{"formula": "Ba7H12Br2", "sg": "P-6", "xc": "DFT-r2SCAN", "electrons per atom (filled shells, Ba 5p)": 6.0, "band centre from the valence band top (filled shells, Ba 5p) [eV]": -11.49, "electrons per atom (filled shells, H 1s)": 1.7, "band centre from the valence band top (filled shells, H 1s) [eV]": -0.78, "electrons per atom (filled shells, Br 4p)": 5.8, "band centre from the valence band top (filled shells, Br 4p) [eV]": -2.67}
{"formula": "a-O-Al (40 at.% Al, balance O)", "case": "Sb-for-Al substitution, mean over sites", "xc": "DFT-HSE06", "remark": "this method failed its lab check; a learned potential made the glass", "effective correlation energy U (charge +1) [eV]": -0.78, "effective correlation energy U (charge 0) [eV]": 3.21}
{"formula": "potassium hexafluoroaurate", "sg": "R-3", "xc": "DFT-r2SCAN", "hole mass (harmonic mean over directions) [m_e]": 3.965}
{"formula": "K2CrCl5·H2O", "sg": "Pnma", "xc": "DFT-HSE06", "theoretical band gap [eV]": 4.30}
{"formula": "KCuZrF7", "sg": "Cmcm", "xc": "r²SCAN+U", "electrons per atom (filled shells, K 3p)": 6.0, "band centre from the valence band top (filled shells, K 3p) [eV]": -10.10, "electrons per atom (filled shells, Cu 3d)": 9.1, "band centre from the valence band top (filled shells, Cu 3d) [eV]": -2.42, "electrons per atom (filled shells, Zr 4d)": 1.5, "band centre from the valence band top (filled shells, Zr 4d) [eV]": -3.82}
{"formula": "CaZrAs", "sg": "P4/nmm", "xc": "DFT-r2SCAN", "volume [Å³/atom]": 23.4}
{"formula": "In6GaN2As5", "sg": "R3m", "xc": "DFT-PBEsol", "volume [Å³/atom]": 23.7}
{"formula": "P-3m1 TiSe2(0001) on I-42d AgGaSe2(101)", "xc": "r²SCAN+rVV10", "shortest distance across [Å]": 2.80, "interface dipole [eV]": 0.0128}
{"formula": "Nb2WMo8", "sg": "C2/m", "xc": "DFT-r2SCAN", "states at Fermi level with spin-orbit coupling [per eV per atom]": 0.48}
{"formula": "NiAs-type cobalt arsenide", "xc": "DFT-r2SCAN", "remark": "metallic, and in good metals electrons carry most of the heat", "bulk over shear modulus": 1.72, "longitudinal sound speed [km/s]": 5.63, "transverse sound speed [km/s]": 3.22, "mean sound speed [km/s]": 3.58, "Debye temperature [K]": 447, "minimum lattice thermal conductivity [W/(m K)]": 1.2, "observed": "CoAs (orthorhombic MnP-type, Pnma): Debye temperature 397 K (single crystal, calorimetric, heat capacity)"}
{"formula": "a-TeO2-B2O3 (molar ratio 70:30)", "xc": "r²SCAN+rVV10", "remark": "a learned potential made the glass", "mean Born charge (B) [e]": 2.54, "mean Born charge (O) [e]": -1.94, "mean Born charge (Te) [e]": 4.18}
{"formula": "YSc2AuO", "sg": "P4/mmm", "xc": "DFT-r2SCAN", "colour CIELAB (L*)": 77, "colour CIELAB (a*)": -5, "colour CIELAB (b*)": 5, "colour CIELAB (C*)": 7}
{"formula": "U2Pd2Sn", "sg": "P4/mbm", "xc": "DFT-r2SCAN", "net moment [μB/atom]": 0.00}
{"formula": "K2Al3", "sg": "I4/mmm", "xc": "HISS+SOC", "mean electron mass [m_e]": 0.24}
{"formula": "Pd7Ag5", "sg": "Pmm2", "xc": "DFT-r2SCAN", "states at the Fermi level per eV per atom of its element (Pd 4d)": 1.00, "states at the Fermi level per eV per atom of its element (Ag 4d)": 0.055}
{"formula": "La2Rh2Zn3", "sg": "C2/m", "xc": "DFT-r2SCAN", "interband ε2 (3 eV)": 15, "interband ε2 (5 eV)": 7.7}